Simulation summary

When SrO (Fm-3m) is measured, the volume is 17.18 Å³/atom (diffraction).
Task: estimate the LDA result for rock-salt SrO (Fm-3m).
Answer: volume 16 Å³/atom

Task: estimate the r2SCAN+rVV10 result for HfTaPb₅Te (Pmmn, no. 59).
Answer: volume 28 Å³/atom

Q: What does GFN1-xTB (tight binding) give for InAlPAs (P3m1, no. 156) (+0.75% isotropic strain within the (0001) plane)?
A: The volume is 24 Å³/atom.

Q: What does r2SCAN+D4 give for C2N4S2 (P21/c)?
A: The volume is 16 Å³/atom.